Simulation summary

Within r2SCAN, NiMn₃Hf₂ (R3̄m) is found to have a Fermi-level DOS projected onto Hf 5d orbitals (per eV per Hf atom) of 0.63, a Fermi-level DOS projected onto Mn 3d orbitals (per eV per Mn atom) of 0.50 and a Fermi-level DOS projected onto Ni 3d orbitals (per eV per Ni atom) of 0.34. Ni₂ScGe (P6₃/mmc) was studied in r2SCAN with the coupling to phonons, where its r2SCAN Sommerfeld coefficient equals 6.29 mJ/(mol K²). Within TM, Au_{Pd} in Al₂PdPtZr₂ (P6̄m2) (1 out of 6) (remark: doubtful: it includes the strain energy of another functional's geometry) is found to have an energy of substitution of 0.33 eV. Within SevenNet-l3i5 (machine-learned potential), Os₂SrO₆ (P3̄1m) is found to have a lowest q = 0 optical phonon frequency ν_opt (minus sign if imaginary) of 98.88 cm-1. Within r2SCAN with the gap of HSE06, with independent particles, CuGd₂RbSe₄ (Cmcm) is found to have an extinction coefficient κ of the film at a wavelength of 365 nm of 0.55 and an index of refraction of the film at 365 nm of 3.20. PbSrTl₂O₆ (R3) was studied in r2SCAN, where its computed direct gap Eg,dir with spin-orbit coupling included equals 0.34 eV. Within r2SCAN, W3NiIr4 (I4/mmm) is found to have a real relative permittivity (n² − k²) at 633 nm of 6.1 and an imaginary part of the relative permittivity at 633 nm of 38. Al₂Cr₂V₃ (R3̄m) was studied in PBEsol, where its isotropic aggregate VS equals 3.691 km/s and its elastic-constant Debye temperature TD equals 522.1 K. Fe₅LuP₃ (Pnma) was studied in r2SCAN, where its Fe–P nearest-neighbor distance equals 2.27 angstrom and its Lu–P nearest-neighbor distance equals 2.78 angstrom. Ca2SiS4 (Pnma) (at 300 K) was studied in r2SCAN, where its frequency at 50% cumulative lattice thermal conductivity equals 50 cm-1 and its frequency at 90% cumulative lattice thermal conductivity equals 143 cm-1. Within r2SCAN+rVV10 shifted to the HSE06 gap, ULa₃K₃S₈ (R3̄m) is found to have a RI (long-wavelength limit) of 2.04, an optical dielectric constant of 4.16, a n at 589 nm of 2.12, a Δn (long-wavelength limit) of 0.167, a 589 nm birefringence of 0.215 and an absorption threshold for vertical transitions at α = 1 μm⁻¹ of 2.53 eV. LaMgPdZn2 (Imm2) was studied in r2SCAN, where its average Bader volume per La atom equals 23.1 Å3, its average Bader volume per Mg atom equals 7.1 Å3, its average Bader volume per Pd atom equals 27.2 Å3 and its average Bader volume per Zn atom equals 22.8 Å3. B_{N}-Mg_{B} in h-boron nitride was studied in HSE06 (remark: B_N–Mg_B(-3) has rearranged away from the named sites; B_N–Mg_B(-3) may not be converged), where its binding energy Eb (positive if bound) for B_{N}′′ + Mg_{B}′ ⇌ (B_{N}-Mg_{B})′′′ equals 0.10 eV. W₂NbTaC₂ (Pm) was studied in OFR2, where its mean density of states in a window of roughly ±0.2 eV centred on EF equals 0.396 states/eV per atom. Within HSE06, Ni₂RhW (I4/mmm) ((100) plane strained biaxially by -1.5%) is found to have an average vF of 4.849 10⁵ m/s. Within r2SCAN, Y2FeCu (Amm2) is found to have a V/N of 21.8 A^3/atom. WLaBaKO₆ (F4̄3m) was studied in WC, where its computed energy band gap equals 2.54 eV. CaAgScS3 (Cmcm) was studied in r2SCAN, where its formation energy from the elements equals -1.65 eV atom⁻¹. C10H16O5 (P1) (at 0.5 GPa) was studied in HSE06+BSE, where its EB of the lowest-lying direct exciton equals 1.695 eV, its lowest dipole-allowed exciton energy equals 6.031 eV and its refractive index n at 589 nm with electron-hole interaction equals 1.683. In experiments on Na2S2 (P63/mmc), the highest zone-centre phonon is 450 cm⁻¹ (powder, Raman). Within r2SCAN, β-Na2S2 (P63/mmc) (remark: without LO-TO splitting) is found to have an ω_max(Γ) of 450 cm-1. Within RPA, on RPBE's structures, the chalcopyrite zinc silicon diarsenide (110) surface (sites: 1) is found to have an E_ads^RPA(CO) of -0.08 eV. SnYF₇ (P2₁) was studied in r2SCAN, where its static k value equals 6.3. CuAgF₆ (P312) was studied in r2SCAN, where its ratio of bulk modulus to shear modulus equals 2.00, its longitudinal sound velocity vL equals 5.00 km/s, its speed of sound (transverse waves) equals 2.74 km/s, its vm equals 3.06 km/s, its Debye temperature θD equals 399 K and its κL,min equals 1.1 W/m·K. the Ir₃NiCoLa (213̄2) surface (P6̄m2) was studied in r2SCAN, where its surface energy equals 2.13 J m-2. Within SCAN, Ag₂BaAs₂ (I4/mmm) is found to have a mean density of states in a window of roughly ±0.2 eV centred on EF of 0.367 states/eV per atom. GaPd₂Hf₂Sb (I4̄2d) (at a temperature of 600 K) was studied in r2SCAN, where its κph ∥ a equals 4.9 W/m·K, its lattice thermal conductivity along the b axis equals 4.9 W/m·K and its lattice thermal conductivity κl in the c direction equals 4.7 W/m·K. Within r2SCAN with spin–orbit coupling, n-type conduction in BiAlNi₂Zr₂ (I4̄2d) (remark: The undoped crystal's own electrons and holes change the coefficient by 10 μV/K or more up to 10¹⁸ per cm³ at 600 K and up to 10¹⁹ at 900 K, and the second set's often at heavier doping and lower temperature too. Those values hang on the gap, and on giving electrons and holes the same relaxation time. HSE06 gives these bands a gap of 0.68 eV) is found to have a maximum power factor per unit relaxation time (PF/τ) at 300 K of 14 ×10¹⁰ W/(m K² s), a maximum power factor per unit relaxation time (PF/τ) at 600 K of 34 ×10¹⁰ W/(m K² s) and a maximum power factor per unit relaxation time (PF/τ) at 900 K of 59 ×10¹⁰ W/(m K² s). Sr2ZrSnO6 (P21/c) was studied in r2SCAN, where its magnetization M equals 0.00 μB/atom. Within r2SCAN, wolframite-type scandium orthotantalate is found to have a density of 6.89 g/cm³, an energy above the convex hull of competing phases of -71 meV/atom and an E_coh of 7.37 eV atom⁻¹. Within r2SCAN+rVV10, Bi₄Sc₂Ba₃ (C2/m) is found to have an imaginary dielectric function ε2 (interband only) at 0.5 eV of 2.3, an imaginary dielectric function ε2 (interband only) at 0.75 eV of 2.7, an imaginary dielectric function ε2 (interband only) at 1 eV of 4.3, an imaginary dielectric function ε2 (interband only) at 1.25 eV of 6.4, an imaginary dielectric function ε2 (interband only) at 1.5 eV of 7.9 and an imaginary dielectric function ε2 (interband only) at 2 eV of 9.0. Within r2SCAN, FeZr₂Y (Immm) is found to have a plasma frequency of 3.20 eV, an RMS Fermi velocity of 3.40 ×10⁵ m/s, a bulk resistivity × electron mean free path of 17.7 ×10⁻¹⁶ Ω m², an ωp,min of 2.41 eV, a highest plasma frequency ωp in any direction of 4.07 eV and a ρ0λ along the best axis of 12.0 ×10⁻¹⁶ Ω m². Zn₇HgCs₂₈P₁₄ (R3) was studied in HSE06, where its computed minimum direct energy gap equals 1.59 eV, its computed E_gap with SO coupling equals 1.46 eV, its density equals 3.57 g/cm³ and its energy above the convex hull of competing phases equals 25 meV/atom.